DFT results

tetragonal Zr₅Zn in P4/mmm, tetragonal by DFT (LDA) => softest optical mode frequency at q = 0 (negative if unstable) 63.59 1/cm
wurtzite CdTe in P63mc, at 2 GPa by PET-OMAD-S (machine-learned potential) => softest optical mode frequency at q = 0 (negative if unstable) 23.24 1/cm, lattice thermal conductivity at 300 K, averaged over x, y and z 3.559 W/m·K, κL (⊥ c, 300 K) 3.323 W/m·K, κL,c(300 K) 4.031 W/m·K, Tr(κL)/3 at 300 K with zero isotopic mass variance 3.607 W/m·K; vs experimental value: CdTe (F-43m) at ambient pressure: thermal conductivity 7.5 W/(m K) (300 K), thermal conductivity 0.06 W/(cm K) (298 K, approximate value)
MgZnSe2 in Pmn21, on the lattice of MgCdSe2 by hybrid DFT (HSE06) => softest optical mode frequency at q = 0 (negative if unstable) -29.12 1/cm
orthorhombic Si₇C in Amm2, orthorhombic, under +3.38% shear between [100] and [001] by hybrid DFT (HSE06) => softest optical mode frequency at q = 0 (negative if unstable) 97.68 1/cm
wurtz-kesterite Cu₂ZnSiS₄, -0.75% equibiaxial strain in (001) by DFT (PBEsol) => softest optical mode frequency at q = 0 (negative if unstable) 66.44 1/cm, one-third of the trace of the high-frequency dielectric tensor 7.759, long-wavelength index of refraction (isotropic average) 2.785
trigonal InAl₅As₃Sb₃ in P3m1, trigonal, -1.5% equibiaxial strain in (112̄0) by hybrid DFT (HSE06) => softest optical mode frequency at q = 0 (negative if unstable) 34.40 1/cm
tetragonal MgNa₂SnTe₄ in I4̄, tetragonal, using the MgAg₂SnTe₄ cell parameters by DFT (PBEsol) => softest optical mode frequency at q = 0 (negative if unstable) -41.29 1/cm
Mg4SiGeO8 in F-43m by rigid-ion Morse (force field) => softest optical mode frequency at q = 0 (negative if unstable) 214.6 1/cm
orthorhombic ordered Cs₂ZnSn₀.₅Si₀.₅ in Amm2, orthorhombic by PET-OMat-S (machine-learned potential) => softest optical mode frequency at q = 0 (negative if unstable) 31.78 1/cm
tetragonal HfMn₂Zn₃ in P4/mmm, tetragonal by DFT (PBEsol) (remark: not the ground state) => softest optical mode frequency at q = 0 (negative if unstable) 100.3 1/cm
tetragonal CuCd₂GaTe₄ in I4̄, tetragonal by DFT (PBEsol) => softest optical mode frequency at q = 0 (negative if unstable) 39.83 1/cm
CsCl-type CoSi in Pm-3m, -0.5% uniaxial strain along [001] by DFT (r2SCAN) => softest optical mode frequency at q = 0 (negative if unstable) 292.1 1/cm
TaIr5 in Cmmm by DFT (PBEsol) => softest optical mode frequency at q = 0 (negative if unstable) 121.1 1/cm
Co4AlIn2Ge in Pmmm, +4.5% biaxial strain in the (001) plane, other dimensions held by DFT (r2SCAN) => softest optical mode frequency at q = 0 (negative if unstable) 24.73 1/cm
trigonal LiTlGeF₆ in P312, trigonal by LC-ωPBE => softest optical mode frequency at q = 0 (negative if unstable) 44.57 1/cm
cubic Ni₃Sn in Pm3̄m, cubic, using the Ni₃Ga cell parameters by DFT (PBEsol) => softest optical mode frequency at q = 0 (negative if unstable) 189.3 1/cm
MgLa2 in Cmcm, +0.5% biaxial strain in the (001) plane by SevenNet-l3i5 (machine-learned potential) => softest optical mode frequency at q = 0 (negative if unstable) 24.24 1/cm
hexagonal CrAl₂ in P6/mmm, hexagonal by DFT (r2SCAN) => softest optical mode frequency at q = 0 (negative if unstable) -134.1 1/cm
tetragonal TiPt₅P in P4/mmm, tetragonal by DFT (PBEsol) => softest optical mode frequency at q = 0 (negative if unstable) 72.13 1/cm, phonon contribution to the basal-plane electrical resistivity at 300 K 53.18 μΩ·cm, phonon-induced electrical resistivity in the c direction at 300 K 86.80 μΩ·cm, electron-phonon coupling strength λ 0.385, mean free path of electrons at 300 K 3.671 nm
AlN, -1.5% equibiaxial strain in (112̄0) by DFT (r2SCAN) => softest optical mode frequency at q = 0 (negative if unstable) 249.3 1/cm, lattice thermal conductivity at 300 K, averaged over x, y and z 364.8 W/m·K, κL (⊥ c, 300 K) 375.8 W/m·K, κL,c(300 K) 342.9 W/m·K, Tr(κL)/3 at 300 K with zero isotopic mass variance 365.3 W/m·K; vs experimental value: unstrained AlN (P63mc): thermal conductivity 285 W/(m K) (295 K), thermal conductivity 285 W/(m K) (300 K); unstrained AlN (wurtzite, P63mc): thermal conductivity 2.85 W/(cm K) (300 K, highest measured value)
cubic PuNi₃ in Pm3̄m, cubic by DFT (r2SCAN) (remark: doubtful) => softest optical mode frequency at q = 0 (negative if unstable) 117.1 1/cm
MgCd4Se2Te3 in R3m, at 6 GPa by DFT (r2SCAN) => softest optical mode frequency at q = 0 (negative if unstable) 12.13 1/cm
cubic ZrFeCoIn in F4̄3m, cubic by DFT (r2SCAN) => softest optical mode frequency at q = 0 (negative if unstable) 199.7 1/cm
monoclinic Ag₂HgSnSTe₃ in Cm, monoclinic, under 2 GPa by DFT (PBEsol) => softest optical mode frequency at q = 0 (negative if unstable) 16.60 1/cm
rhombohedral ordered LaTe₀.₅S₀.₅ in R3̄m, rhombohedral by SevenNet-l3i5 (machine-learned potential) => softest optical mode frequency at q = 0 (negative if unstable) 84.22 1/cm
chi-WCo₃, -3% equibiaxial strain in (0001) by DFT (PBEsol) => softest optical mode frequency at q = 0 (negative if unstable) 111.4 1/cm
trigonal Y₃Bi₂S in P3̄m1, trigonal by DFT (PBEsol) => softest optical mode frequency at q = 0 (negative if unstable) 71.97 1/cm
rhombohedral SbTlF₆ in R3̄, rhombohedral by hybrid DFT (HSE06) => softest optical mode frequency at q = 0 (negative if unstable) 19.01 1/cm
FeRu3Ga12 in Amm2, +2.4% biaxial strain in the (001) plane by hybrid DFT (HSE06) => softest optical mode frequency at q = 0 (negative if unstable) 66.25 1/cm
orthorhombic Ca₂Al₂Se₅ in Ima2, orthorhombic by r2SCAN+D4 => softest optical mode frequency at q = 0 (negative if unstable) 20.59 1/cm
tetragonal Cu₃AsTe₄ in I4̄2m, tetragonal, uniaxially strained by +2% along [100] by DFT (PBEsol) (remark: metallic, and in good metals electrons carry most of the heat; the lattice part leaves out scattering by electrons, so may be too high) => softest optical mode frequency at q = 0 (negative if unstable) 52.87 1/cm, lattice thermal conductivity at 300 K, averaged over x, y and z 5.805 W/m·K, κL (⊥ c, 300 K) 6.199 W/m·K, κL,c(300 K) 5.016 W/m·K, Tr(κL)/3 at 300 K with zero isotopic mass variance 5.899 W/m·K; vs experimental value: unstrained Cu3AsTe4 (phase not stated): thermal conductivity 5.9 W/(m K) (300 K)
cubic MoNiAl₂ in Fm3̄m, cubic, +1% equibiaxial strain in (001) by MACE-MPA-0 (machine-learned potential) => softest optical mode frequency at q = 0 (negative if unstable) 147.5 1/cm